Crystal  Space group  Functional  Remark  Result  expt.
H3CO–Si(NH)(O)–S–Si–H dimers at +1.5% strain  -  VASP (PBE, half hole)  -  O 1s shift 0.29 eV; Si 2p shift of the left atom 3.08 eV  -
CoCuAl3  P3m1  PBEsol  -  bulk modulus 133 GPa  -
NaGdTiO4  Ama2  r²SCAN+U  the magnetic order is undecided  magnetic moment 1.00 μB per atom  -
BeAl2O4  Fd-3m  r²SCAN  -  volume 8.1 Å³ per atom  BeAl2O4 (Pnma): volume = 8.14 Å³/atom (diffraction)